Formula, Symmetry, Case, Method, Remark, Volume [Å³/atom], lab value
orthorhombic Rb2AgNbS4, "Fddd, orthorhombic", -, PET-MAD-S 1.6 (machine-learned potential), -, 30.1, volume = 29.60 Å³/atom (diffraction)
tetragonal BaCdSbH, "P4/nmm, tetragonal", -, r²SCAN+rVV10, -, 25.0, -
hexagonal Li2NbVTe4, "P-6m2, hexagonal", -, PET-OMat-S (machine-learned potential), -, 22.6, -
pyrochlore Ca2Ta2O7, -, -4.5% uniaxial strain along [111], HSE06 hybrid DFT, -, 12.6, unstrained Ca2Ta2O7 (Fd-3m): volume = 12.67 Å³/atom (diffraction)
tetragonal CeNiBeSi2, "I-4m2, tetragonal", -, r2SCAN meta-GGA, -, 15.2, -
rhombohedral TlPaBr6, "R-3, rhombohedral", -, r²SCAN+rVV10, -, 36.5, -
orthorhombic BaY2S4, "Pnma, orthorhombic", -, r²SCAN+rVV10, -, 25.5, -
CsLiMnTe2, I-4m2, +0.8% biaxial strain in the (001) plane, SevenNet-0 (machine-learned potential), not the ground state, 34.3, -